With r²SCAN+U, we obtain for monoclinic RaMn2O(PO4)2 [C2] a Curie temp. of 18 K, a T_ord (mean field) of 135 K, a Weiss temperature θ_W of 135 K and a magnon band width of 34 meV.
With PBEsol + spin-orbit coupling, we obtain for tetragonal Sr2PdPt3Al4 [P-4m2] a phonon energy at 50% accumulation of the 77 K electrical resistivity of 7.9 meV.
Calculations on monoclinic Na3Cr2TiTe6 [C2/m] with r²SCAN+rVV10 yield a formation energy from the elements of -0.8 eV/atom.
With r²SCAN+rVV10 with dielectric-dependent hybrid r²SCAN band edges, we obtain for the tetragonal AlInP2(112) [zincblende (110)]/tetragonal ZnSnAs2(110) interface, fit 3 (remark: not checked against measurements) a valence band offset (AlInP2 relative to ZnSnAs2) of -0.92 eV and a conduction band offset (AlInP2 relative to ZnSnAs2) of 0.83 eV.
With r²SCAN with HSE06 band edges, we obtain for substitutional barium on the potassium site in monoclinic K2Ca6Si4O15 [P2/c] (under the most favorable growth conditions for the defect) a defect formation energy with E_F halfway between the VBM and CBM of -0.31 eV.
With r2SCAN meta-GGA, we obtain for a (102) slab of monoclinic Fe7GaAl4 [Cm] a surface formation energy of 1.9 J/m^2.
Calculations on tetragonal LaZnSiH [P4/nmm] with HSE06 hybrid DFT yield a cell volume per atom of 17 Å³/atom.
With r²SCAN+rVV10, we obtain for a (331) slab of cubic ordered Mg0.75Cd0.25Te [P-43m] a surface formation energy of 0.5 J/m^2.
Calculations on tetragonal Pd5AlSb [P4/mmm] with r2SCAN meta-GGA yield an interband contribution to ε_2 at 0.5 eV of 41, an interband contribution to ε_2 at 0.75 eV of 68, an interband contribution to ε_2 at 1 eV of 68, an interband contribution to ε_2 at 1.25 eV of 38, an interband contribution to ε_2 at 1.5 eV of 23 and an interband contribution to ε_2 at 2 eV of 15.
Calculations on a random alloy of Hf2Ge0.75Si0.25 [I4/mcm] with r2SCAN meta-GGA yield a formation energy from the elements of -0.7 eV/atom.
With r2SCAN meta-GGA, we obtain for LaCuO3 [R-3c] a cell volume per atom of 11 Å³/atom. In the lab, it shows a volume of 11.54 Å³/atom (diffraction).
Calculations on monoclinic SrY2Te4 [P2/m] with HSE06 hybrid DFT yield a calculated band gap E_g of 1.3 eV.
Calculations on Li2PbSnS2Se2 [P2] (P2 order with 44% unlike pairs) with r2SCAN meta-GGA yield a directional harmonic mean hole mass ⟨1/m_h*⟩⁻¹ of 0.685 m_e and a configurational energy (C2 ordering taken as zero) of 5.278 meV/atom.
With r2SCAN meta-GGA, we obtain for PbZr3O7 [P21/m] a D_calc of 6.03 g/cm3.
With r2SCAN meta-GGA, we obtain for tetragonal MgAs2 [I4122] an elastic shear modulus of 20.4 GPa, an E of 52.8 GPa, a Poisson's ratio of 0.29, a D_calc of 3.98 g/cm3, a bulk modulus B of 42.0 GPa and a universal anisotropy index A^U of 2.1.
With BLYP, we obtain for orthorhombic MgPtZn [Amm2] a formation energy from the elements of -0.7 eV/atom.
With r²SCAN shifted to the HSE06 gap, we obtain for tetragonal Ba3BeON2 [P4/mmm] a refractive index at 589 nm (E ⊥ c) of 2.27 and a n_c(589 nm) of 2.45.
Calculations on SrTi2Pt2 [I4/mmm] with r2SCAN meta-GGA yield an unscreened plasma frequency of 3.31 eV, a Fermi velocity v_F (rms) of 3.67 ×10⁵ m/s, a product of electrical resistivity ρ and carrier mean free path λ of 17.8 ×10⁻¹⁶ Ω m², a plasma frequency along the direction where it is lowest of 2.72 eV, a ħω_p (max) of 3.57 eV and a product of resistivity and electron mean free path along the most favourable axis of 15.9 ×10⁻¹⁶ Ω m².
With r2SCAN meta-GGA, we obtain for SrPt3In3 [P63/m] a real part ε_1 of the complex permittivity for 633 nm light of -6.8 and an Im(ε) at 633 nm of 15.
Calculations on CrRh2O6 [P-31m] with r2SCAN meta-GGA yield a mean atoms-in-molecules (AIM) basin volume for Cr of 7.2 Å3, a mean atoms-in-molecules (AIM) basin volume for Rh of 10.3 Å3 and a mean atoms-in-molecules (AIM) basin volume for O of 10.2 Å3.
Calculations on Y2GeSi [Pmc21] with r2SCAN meta-GGA yield an unscreened plasma frequency of 3.64 eV, a Fermi velocity v_F (rms) of 5.13 ×10⁵ m/s, a product of electrical resistivity ρ and carrier mean free path λ of 19.5 ×10⁻¹⁶ Ω m², a plasma frequency along the direction where it is lowest of 2.29 eV, a ħω_p (max) of 5.27 eV and a product of resistivity and electron mean free path along the most favourable axis of 9.50 ×10⁻¹⁶ Ω m².
Calculations on hexagonal Ta2MnSi3 [P63/mmc] with r2SCAN meta-GGA yield a D(E_F) with spin-orbit interaction of 0.37 per eV per atom and a cohesive energy per atom with spin-orbit coupling (SOC) of 5.82 eV/atom.
With r2SCAN meta-GGA, we obtain for monoclinic Gd2SiO5 [C2/c] a maximum phonon frequency of 1039 1/cm, a highest long-wavelength LO phonon frequency ω_LO of 1034 1/cm, a phonon band centre of 390 1/cm, a first-moment Debye temperature of 749 K, a maximum phonon gap width Δω_max of 266 1/cm and a zero-point energy of 72.6 meV/atom.
Calculations on monoclinic As2Te5 [C2/m] with rVV10 yield a calculated band gap E_g of 0.0 eV.
With r²SCAN+U, we obtain for monoclinic LiVO(CO3) [P21/c] a density-of-states mass of conduction electrons of 4.5 m_e, an electron effective density of states (Nc) at 300 K of 2.4e+20 per cm³, an energy separation to the next conduction band of the same spin of 0.00 eV, a ΔE from CBM to opposite-spin CBM of 1.17 eV, a hole mass of 12 m_e and a hole density-of-states effective mass of 15 m_e.
Calculations on BiSbSe3 [Pmn21] with r²SCAN+D3(BJ) yield a calculated largest energy gap near the Fermi level of 0.988 eV and a calculated occupied-unoccupied gap of 0.988 eV.
With r2SCAN meta-GGA, we obtain for orthorhombic SrCuP2 [Fmm2] a partial DOS of Sr 4d states at E_F per eV and Sr atom of 0.25, a partial DOS of Cu 3d states at E_F per eV and Cu atom of 0.42 and a partial DOS of P 3p states at E_F per eV and P atom of 0.61.
Calculations on amorphous C0.61H0.39 (ρ = 1.629 g/cm³) with r²SCAN+rVV10 (remark: a learned potential made the glass) yield a harmonic lattice specific heat C_V at 100 K of 0.273 kJ/(kg K), a harmonic lattice specific heat C_V at 150 K of 0.455 kJ/(kg K), a harmonic lattice specific heat C_V at 200 K of 0.640 kJ/(kg K), a harmonic lattice specific heat C_V at 250 K of 0.830 kJ/(kg K), a harmonic lattice specific heat C_V at 300 K of 1.02 kJ/(kg K) and a harmonic lattice specific heat C_V at 400 K of 1.37 kJ/(kg K).
With r²SCAN+rVV10, we obtain for a film of SiC(110) (F-43m) on cubic GaP(110) an ideal work of separation of 2.34 J/m^2, a minimum interfacial distance of 1.91 Å and an interface dipole potential step ΔV of 0.20 eV.
With r2SCAN meta-GGA, we obtain for NdCuS2 [P21/c] a splitting between the lowest and next conduction bands at the conduction band minimum of 1.36 eV, a minimum VB1–VB2 splitting over states near the VBM of 0.00 eV, a smallest principal effective mass of holes of 0.36 m_e, an effective hole mass m_h* along the direction of largest mass of 1.64 m_e, a depth of the highest opposite-spin valence state below the valence band maximum of 0.00 eV and an energy separation to the next band at the valence band maximum of 0.07 eV.
Calculations on orthorhombic CaAg4Ge2 [Cmmm] with r2SCAN meta-GGA yield a width of the hyperbolic frequency range of 0.00 eV and a ⟨ε_2^inter⟩ (800–2500 nm) of 22.
Calculations on hexagonal FeAl2Si [P63/mmc] with r2SCAN meta-GGA yield an electronic density of states near the Fermi level (within about 0.2 eV) of 0.300 states/eV per atom.